Crystal  Symmetry  Theory  Result  measured
ordered Sr0.5Ca2.5MnAsF5  R-3m  r2SCAN+U  shear modulus μ 33 GPa; modulus of elasticity 86 GPa  -
FeNiSi2O6  C2/c  r2SCAN+U  shear modulus μ 61.8 GPa; modulus of elasticity 156 GPa; Poisson ratio 0.26; density ρ 4.25 g/cm^3; K 88.6 GPa; universal elastic anisotropy index 1.8  -
HfTiZnN  Cmcm  r²SCAN  shear modulus μ 95 GPa; modulus of elasticity 235 GPa  -
CdI2-type vanadous chloride  -  r2SCAN+U+rVV10  shear modulus μ 14.5 GPa; modulus of elasticity 36.5 GPa; Poisson ratio 0.26; density ρ 3.13 g/cm^3; K 22.2 GPa; universal elastic anisotropy index 2.9  density 3.09 g/cm³ (hexagonal), bulk modulus 22.5 GPa
Ca4ZrNb3N8  R-3m  r²SCAN  shear modulus μ 146 GPa; modulus of elasticity 352 GPa; Poisson ratio 0.20; density ρ 5.39 g/cm^3; K 197 GPa; universal elastic anisotropy index 0.06  -
silver zinc fluoride (Ag3Zn2F8)  C2/m  r²SCAN  shear modulus μ 10.9 GPa; modulus of elasticity 29.1 GPa; Poisson ratio 0.34; density ρ 5.36 g/cm^3; K 10.7 GPa; universal elastic anisotropy index 14  -
inverse perovskite InTi3N  -  r²SCAN  shear modulus μ 68 GPa; modulus of elasticity 177 GPa  -
calcium zirconium iridium silicide (CaZrIr4Si4)  P4/mmm  r²SCAN  shear modulus μ 108 GPa; modulus of elasticity 273 GPa; Poisson ratio 0.26; density ρ 10.5 g/cm^3; K 186 GPa; universal elastic anisotropy index 0.19  -
MgCO3·3H2O nesquehonite  -  r2SCAN+rVV10  shear modulus μ 16.0 GPa; modulus of elasticity 42.7 GPa; Poisson ratio 0.33; density ρ 1.92 g/cm^3; K 39.1 GPa; universal elastic anisotropy index 0.97  density 1.85 g/cm³
barium magnesium silicide (BaMg6Si2)  P4/mmm  r²SCAN  shear modulus μ 36 GPa; modulus of elasticity 85 GPa  -
Ca2YW2O12As  I41/a  r²SCAN  shear modulus μ 42.9 GPa; modulus of elasticity 114 GPa; Poisson ratio 0.33; density ρ 5.94 g/cm^3; K 110 GPa; universal elastic anisotropy index 0.80  density 5.95 g/cm³ (paraniite-(Y), single crystal, calculated from X-ray cell)
scandium titanium silver nitride (Sc2TiAgN)  P4/mmm  r²SCAN  shear modulus μ 84.1 GPa; modulus of elasticity 206 GPa; Poisson ratio 0.23; density ρ 5.32 g/cm^3; K 125 GPa; universal elastic anisotropy index 0.04  -
dysprosium manganese silicide (DyMn2Si2)  I4/mmm  r²SCAN  shear modulus μ 90.1 GPa; modulus of elasticity 220 GPa; Poisson ratio 0.22; density ρ 6.94 g/cm^3; K 130 GPa; universal elastic anisotropy index 0.46  -
Zn3Sb2O8  P21/c  r2SCAN+rVV10  shear modulus μ 32 GPa; modulus of elasticity 86 GPa  -
Ni2SiO6  P-31m  r2SCAN+U+rVV10  shear modulus μ 175 GPa; modulus of elasticity 437 GPa  -
zirconium niobium arsenide (Zr3NbAs4)  Pm-3m  r²SCAN  shear modulus μ 67 GPa; modulus of elasticity 171 GPa  -
Co2P3O10  P-1  r2SCAN+U  shear modulus μ 23.8 GPa; modulus of elasticity 60.9 GPa; Poisson ratio 0.28; density ρ 2.73 g/cm^3; K 42.7 GPa; universal elastic anisotropy index 1.5  -
lithium barium tungsten nitride (LiBa4W2N7)  P2/c  r²SCAN  shear modulus μ 32.8 GPa; modulus of elasticity 84.4 GPa; Poisson ratio 0.29; density ρ 6.53 g/cm^3; K 63.5 GPa; universal elastic anisotropy index 0.61  -
PtAg3  R-3m  r²SCAN  shear modulus μ 44.4 GPa; modulus of elasticity 120 GPa; Poisson ratio 0.36; density ρ 13 g/cm^3; K 139 GPa; universal elastic anisotropy index 1.3  -
barium hafnium telluride (BaHfTe3)  Pnma  r2SCAN+rVV10  shear modulus μ 22 GPa; modulus of elasticity 56 GPa  -
BaSrGa4O8  P-31m  r²SCAN  shear modulus μ 41.2 GPa; modulus of elasticity 109 GPa; Poisson ratio 0.32; density ρ 5.15 g/cm^3; K 100 GPa; universal elastic anisotropy index 0.17  -
niobium oxide trifluoride  Aem2  r2SCAN+rVV10  shear modulus μ 42.4 GPa; modulus of elasticity 101 GPa; Poisson ratio 0.19; density ρ 4.32 g/cm^3; K 37.3 GPa; universal elastic anisotropy index 3.2  -
NaCuI3O9  P-1  r²SCAN  shear modulus μ 15.7 GPa; modulus of elasticity 40.2 GPa; Poisson ratio 0.28; density ρ 4.87 g/cm^3; K 27.1 GPa; universal elastic anisotropy index 1.5  -
intermetallic AgZn6Al2  C2/m  r²SCAN  shear modulus μ 34.6 GPa; modulus of elasticity 88.9 GPa; Poisson ratio 0.29; density ρ 6.36 g/cm^3; K 52.6 GPa; universal elastic anisotropy index 5.6  -
TiCo6P4  P-6m2  r²SCAN  shear modulus μ 106 GPa; modulus of elasticity 276 GPa; Poisson ratio 0.30; density ρ 7.16 g/cm^3; K 233 GPa; universal elastic anisotropy index 0.11  -
cubic BaSnO3  Pm-3m  r²SCAN  shear modulus μ 103 GPa; modulus of elasticity 253 GPa; Poisson ratio 0.23; density ρ 7.16 g/cm^3; K 159 GPa; universal elastic anisotropy index 0.00  shear modulus 99.9 GPa (ceramic, 298 K, 95% dense), Young's modulus 244 GPa (cubic, ceramic), Poisson's ratio 0.22 (cubic, ceramic, 298 K, about 95% dense, derived from measured E and G), density 7.238 g/cm³, bulk modulus 178 GPa (cubic perovskite, powder, high-pressure x-ray diffraction)
La4AsTe7  P-4m2  r2SCAN+rVV10  shear modulus μ 31.8 GPa; modulus of elasticity 81.2 GPa; Poisson ratio 0.28; density ρ 6.83 g/cm^3; K 60.8 GPa; universal elastic anisotropy index 0.24  -
chalcopyrite BeSnAs2  I-42d  r²SCAN  shear modulus μ 46.6 GPa; modulus of elasticity 114 GPa; Poisson ratio 0.22; density ρ 5.18 g/cm^3; K 67.9 GPa; universal elastic anisotropy index 0.36  -
ordered Sn0.75Ge0.25Te  R3m  r2SCAN+rVV10  shear modulus μ 23 GPa; modulus of elasticity 58 GPa  -
iron titanium trioxide  P1  r2SCAN+U  shear modulus μ 66.6 GPa; modulus of elasticity 178 GPa; Poisson ratio 0.34; density ρ 4.74 g/cm^3; K 182 GPa; universal elastic anisotropy index 0.30  FeTiO3 (ilmenite, R-3): density 4.75 g/cm³, bulk modulus 170 GPa
intermetallic Hf10Rh4Zn  I4/mmm  r²SCAN  shear modulus μ 63 GPa; modulus of elasticity 165 GPa  -
Ag2SF  Imma  r²SCAN  shear modulus μ 14.8 GPa; modulus of elasticity 42.1 GPa; Poisson ratio 0.42; density ρ 6.81 g/cm^3; K 84.2 GPa  -